Calculated properties

Within PET-OMAD-S (machine-learned potential), LaRhSn₃ (I4mm) is found to have a lowest zone-centre optic mode frequency (negative when imaginary) of 60.56 cm-1.

Within PBEsol, Ag2ZnSiS3Se (Cm) is found to have a lowest zone-centre optic mode frequency (negative when imaginary) of 45.74 cm-1.

CdGa₂S₄ (P4̄2m) was studied in r2SCAN, where its lowest zone-centre optic mode frequency (negative when imaginary) equals 71.60 cm-1, its mean electronic dielectric constant ε∞ equals 5.351, its mean long-wavelength refractive index equals 2.313 and its birefringence (ne − no) equals -0.038. As measured, CdGa2S4 (I-4) has a refractive index of 2.3 (in the basal plane). As measured, CdGa2S4 (I-4) has an electronic permittivity of 6.2 (along c, 300 K).

Within Stillinger-Weber (force field), Cd₄HgSe₅ (R3m) (8 GPa) is found to have a lowest zone-centre optic mode frequency (negative when imaginary) of 35.79 cm-1.

Within Tersoff (force field), GeSi₃ (I4̄2d) (uniaxial strain ε = +1.5% along [100]) is found to have a lowest zone-centre optic mode frequency (negative when imaginary) of 184.9 cm-1.

RbSrCaO₆I (R3) was studied in r2SCAN, where its lowest zone-centre optic mode frequency (negative when imaginary) equals 82.79 cm-1, its mean electronic dielectric constant ε∞ equals 3.021 and its mean long-wavelength refractive index equals 1.738.

AgSc₂AsSe₂ (I4̄m2) was studied in PET-OMAD-S (machine-learned potential), where its lowest zone-centre optic mode frequency (negative when imaginary) equals 31.62 cm-1.

Within PET-OMat-S (machine-learned potential), TaNiGa (F-43m) (-1% biaxial strain in the (001) plane) is found to have a lowest zone-centre optic mode frequency (negative when imaginary) of 193.3 cm-1.

TaPtGe (P2₁/m) (at the lattice parameters of VPtGe) was studied in PBEsol, where its lowest zone-centre optic mode frequency (negative when imaginary) equals 89.25 cm-1.

Within MEAM (force field), CrCo₅ (Cm) is found to have a lowest zone-centre optic mode frequency (negative when imaginary) of 114.3 cm-1.

Within PET-OMat-S (machine-learned potential), MnTiF₆ (R3̄) is found to have a lowest zone-centre optic mode frequency (negative when imaginary) of 42.33 cm-1.

Rb2NaGaI4 (P2/m) (on the lattice of K2NaGaI4) was studied in PBEsol, where its lowest zone-centre optic mode frequency (negative when imaginary) equals 23.35 cm-1, its mean electronic dielectric constant ε∞ equals 4.005 and its mean long-wavelength refractive index equals 2.001.

LiSeSbS (Pm) was studied in rev-vdW-DF2, where its lowest zone-centre optic mode frequency (negative when imaginary) equals 65.24 cm-1.

Zr₄BN₃ (Pm3̄m) was studied in PBEsol, where its lowest zone-centre optic mode frequency (negative when imaginary) equals 204.8 cm-1.

Within PBEsol, SnGe₄Se₄Te (R3m) (+1.5% biaxial strain parallel to (0001), zero out-of-plane strain) is found to have a lowest zone-centre optic mode frequency (negative when imaginary) of 31.29 cm-1.

Ru2CoAl3 (P4/mmm) was studied in r2SCAN, where its lowest zone-centre optic mode frequency (negative when imaginary) equals 134.8 cm-1.

Within PBEsol, Sn₄PbSi₃ (R3m) is found to have a lowest zone-centre optic mode frequency (negative when imaginary) of 27.83 cm-1.

Within r2SCAN, Sc₂In₂S (R3̄m) is found to have a lowest zone-centre optic mode frequency (negative when imaginary) of 51.06 cm-1.

Within PET-OMAD-S (machine-learned potential), AgCuHfSe3 (Cmcm) is found to have a lowest zone-centre optic mode frequency (negative when imaginary) of 41.84 cm-1.

Pb₂CdSn₃S₆ (C2/m) was studied in PBEsol, where its lowest zone-centre optic mode frequency (negative when imaginary) equals 15.81 cm-1.

Within vdW-DF2, FeB-type TiSi (Pnma) (+1.6% biaxial strain in the (100) plane) is found to have a lowest zone-centre optic mode frequency (negative when imaginary) of 149.7 cm-1.

Within PBEsol, Hf₃TiO₈ (C2/m) (under biaxial strain of -0.8% in the (001) plane) is found to have a lowest zone-centre optic mode frequency (negative when imaginary) of 68.92 cm-1, a mean electronic dielectric constant ε∞ of 5.473 and a mean long-wavelength refractive index of 2.339.

Within PBEsol, Na₂NbO₃F (I4mm) is found to have a lowest zone-centre optic mode frequency (negative when imaginary) of -31.25 cm-1, a mean electronic dielectric constant ε∞ of 3.727, a mean long-wavelength refractive index of 1.930 and a birefringence (ne − no) of -0.375.

AlB4N5 (Imm2) (at 6 GPa) was studied in PBEsol, where its lowest zone-centre optic mode frequency (negative when imaginary) equals 291.9 cm-1, its isotropic average of the lattice thermal conductivity tensor at 300 K equals 223.5 W/mK and its κl,avg (300 K, no isotope scattering) equals 254.5 W/mK.

Li4RaSb2 (R-3m) (-1% biaxial strain in the (0001) plane) was studied in r2SCAN, where its lowest zone-centre optic mode frequency (negative when imaginary) equals 60.91 cm-1.

Mg₂C (Fm3̄m) was studied in vdW-DF3-opt1, where its lowest zone-centre optic mode frequency (negative when imaginary) equals 375.3 cm-1.

Within HSE06, W₈Al₃B (P422) is found to have a lowest zone-centre optic mode frequency (negative when imaginary) of 82.81 cm-1.

Within PET-OMAD-S (machine-learned potential), Cd₅SSe₃Te (I4mm) is found to have a lowest zone-centre optic mode frequency (negative when imaginary) of 15.82 cm-1.

Ni₃Pd (I4/mmm) was studied in MACE-MPA-0 (machine-learned potential), where its lowest zone-centre optic mode frequency (negative when imaginary) equals 147.6 cm-1.

CaYCuGa (F4̄3m) was studied in HSE06, where its lowest zone-centre optic mode frequency (negative when imaginary) equals 71.62 cm-1.

Within PET-OMat-S (machine-learned potential), NbMoAs₂ (P3m1) is found to have a lowest zone-centre optic mode frequency (negative when imaginary) of 97.52 cm-1.

Within HSE06+D3(BJ), SnPtS₂Te₂ (P2/m) (-3.6% strain along [100], no Poisson relaxation) is found to have a lowest zone-centre optic mode frequency (negative when imaginary) of 85.85 cm-1.